Laboratory data

- BiOF (zavaritskite, P4/nmm, 6 atoms per cell): volume of the unit cell (measured) 87.61 Å³, or 14.60 Å³ per atom
- Na3CoC2ClO6 (Fd-3, 208 atoms per cell, 123 K, diffraction): volume of the unit cell (measured) 2742 Å³, or 13.18 Å³ per atom
- BaGe2As2 (P42mc, 20 atoms per cell, single crystal, X-ray diffraction): volume of the unit cell (measured) 525.2 Å³, or 26.26 Å³ per atom
- CePd2Zn3 (P6/mmm, Z = 1, X-ray diffraction): volume of the unit cell (measured) 107.4 Å³, or 17.89 Å³ per atom